DFT results

tetragonal Ca2AlRuO6 [#123]; r²SCAN; distance to the next valence band of its spin 0.00 eV
orthorhombic VGaAl [#65]; r²SCAN; electrons per atom (filled shells, Al 3p) 2.1; band centre from the Fermi level (filled shells, Al 3p) -3.51 eV
SrBiO2Br [Cmcm], interstitial H; HSE06 (remark: further charges may be stable); transition level above valence band (+1/-1) 3.19 eV; transition level below conduction band (+1/-1) 1.06 eV
rhombohedral BaLa2SnO6 [#146], -3% uniaxial strain along [0001]; HSE06+BSE (remark: doubtful); binding energy of the lowest direct exciton 0.498 eV; energy of the lowest bright exciton 4.613 eV; refractive index at 589 nm with excitons 2.092
tetragonal MoMnPd4 [#123]; r²SCAN; volume 14.8 Å³/atom
tetragonal Fe2NiAs [#139]; PBEsol; volume 11.6 Å³/atom
triclinic C9H11Cu2N15 [#2]; r2SCAN+rVV10; formation energy 0.13 eV/atom
ReSi in contact with Si(111), with Al segregated at the interface; r2SCAN with HSE06 band edges (remark: this method failed its lab check); electron barrier 0.27 eV; hole barrier 0.84 eV
trigonal PtS2 [#164], temperature: 300; r2SCAN+rVV10; lattice thermal conductivity in its best direction at 300 K by the Boltzmann equation in r2SCAN 127.12 W/(m K); mean lattice thermal conductivity with one isotope of each element at 300 K by the Boltzmann equation in r2SCAN 88.45 W/(m K); share of the heat-carrying phonons' scattering that is by four-phonon collisions at 300 K by the Boltzmann equation in r2SCAN 3.8 %; free path beyond which half of the heat is carried at 300 K by the Boltzmann equation in r2SCAN 192.8 nm; lattice thermal conductivity along a at 300 K by the Boltzmann equation in r2SCAN 127.12 W/(m K); lattice thermal conductivity along b at 300 K by the Boltzmann equation in r2SCAN 127.12 W/(m K) [measured: PtS2 (P-3m1): thermal conductivity = 85.6 W/(m K) (film, 4 nm, in the basal plane, 295 K, optothermal Raman)]
cubic TaIrSi [#216], -0.75% biaxial strain in the (001) plane; PBEsol; lowest optical phonon at the zone centre (negative if imaginary) 203.2 cm⁻¹; mean lattice thermal conductivity at 300 K 50.41 W/(m K); lattice thermal conductivity across the c axis at 300 K 50.87 W/(m K); lattice thermal conductivity along the c axis at 300 K 49.49 W/(m K); mean lattice thermal conductivity at 300 K with a single isotope of each element 50.97 W/(m K)
rutile MnF2 [#136]; HSE06+D3 (remark: D3 may have made this false); volume 13.0 Å³/atom [measured: volume = 13.11 Å³/atom (diffraction)]
monoclinic ordered Cs0.4Na0.6Br [#12], on the lattice of Rb2Na3Br5; HSE06; computed band gap 5.23 eV
Sr2Pd4AgSb3 [P-4m2]; r²SCAN; mean Bader basin volume (Sr) 19.4 Å³; mean Bader basin volume (Pd) 22.5 Å³; mean Bader basin volume (Ag) 20.8 Å³; mean Bader basin volume (Sb) 26.2 Å³
In5N2P3 [Cm], (010) surface, 7.8 Å film; PBEsol; surface ionization energy 5.29 eV
BaTm2CuO5 [Pnma]; r²SCAN; elastic constant (C11) 261 GPa; elastic constant (C12) 80.8 GPa; elastic constant (C13) 102 GPa; elastic constant (C22) 321 GPa; elastic constant (C23) 70.9 GPa; elastic constant (C33) 206 GPa
ZrAg in contact with SiGe(110); r²SCAN; interface energy -0.31 J/m²
tetragonal FrMgP [#129]; r2SCAN+rVV10; field gradient Vzz (P) 0.36 ×10²¹ V/m²; field gradient's asymmetry (P) 0.00
hcp Dy [#194]; r²SCAN; shear modulus 29 GPa; Young's modulus 71 GPa [measured: shear modulus = 25.4 GPa (low reliability), Young's modulus = 61.4 GPa (CRC handbook value)]
ZnAl2VO6 [C2/c]; r2SCAN+U; field gradient Vzz (Zn) 9.47 ×10²¹ V/m²; field gradient's asymmetry (Zn) 0.30; quadrupole coupling size (Zn) 27.9 MHz; highest NQR line (Zn) 8.24 MHz; field gradient Vzz (Al) 1.37 ×10²¹ V/m²; field gradient's asymmetry (Al) 0.87
monoclinic V3S4 [#12]; r²SCAN; colour CIELAB (L*) 63; colour CIELAB (a*) 2; colour CIELAB (b*) 1; colour CIELAB (C*) 2
tetragonal EuHCl [#129]; r²SCAN; site moments (Eu) 6.71 μB
ScOBr [Pmmn], neutral O vacancy, O-rich; r2SCAN+rVV10; formation energy 6.97 eV
tetragonal PbS2 [#140], free carriers (electrons); HSE06 with spin–orbit coupling; Seebeck coefficient at 300 K (doping 1e+18 per cm³) -396 μV/K; Seebeck coefficient at 300 K (doping 1e+19 per cm³) -208 μV/K; Seebeck coefficient at 300 K (doping 1e+20 per cm³) -68 μV/K
CaGeF4 [Amm2]; r²SCAN; bulk over shear modulus 2.38; longitudinal sound speed 5.29 km/s; transverse sound speed 2.75 km/s; mean sound speed 3.07 km/s; Debye temperature 379 K; minimum lattice thermal conductivity 1.0 W/(m K)
orthorhombic NaNb3O8 [#72]; r²SCAN; formation energy -2.83 eV/atom
triclinic C13H15BrNO5Re [#2]; r2SCAN+rVV10; electron density of states mass 6.5 m_e; effective density of conduction states at 300 K 4.1e+20 per cm³; distance to the next conduction band 0.23 eV; hole mass 29 m_e; hole density of states mass 14 m_e; effective density of valence states at 300 K 1.3e+21 per cm³
monoclinic K2SrAcO4 [#10]; r²SCAN; nearest neighbours (Ac–O) 2.40 Å; nearest neighbours (Sr–O) 2.50 Å; nearest neighbours (K–O) 2.78 Å
Cu3AsSeS3 [Cm]; HSE06 with spin–orbit coupling; electron effective mass 0.38 m_e
Pm-3m Cu3Au(111) on P-3m1 La2O2Se(0001); r2SCAN+rVV10; shortest distance across 2.05 Å; interface dipole 1.70 eV
rhombohedral Fe3PtNi4 [#166], neutral Ni_Fe, 32-atom cell; HISS (remark: doubtful: the cells may be in different spin or electronic states, so their differences needn't come from the stated change); density of states within about 0.4 eV of the Fermi level 0.177 states/eV per atom; spin polarisation near the Fermi level -9.19 %; net spin moment of the cell 51.09 μB; largest spin moment on one atom 3.452 μB
orthorhombic C8H3F2NO [#19]; HSE06; computed least direct gap 3.80 eV; computed band gap with spin-orbit coupling 3.80 eV
rhombohedral Sc3Pd2Al7 [#166]; r²SCAN; permittivity at 633 nm (ε1) 2.5; permittivity at 633 nm (ε2) 20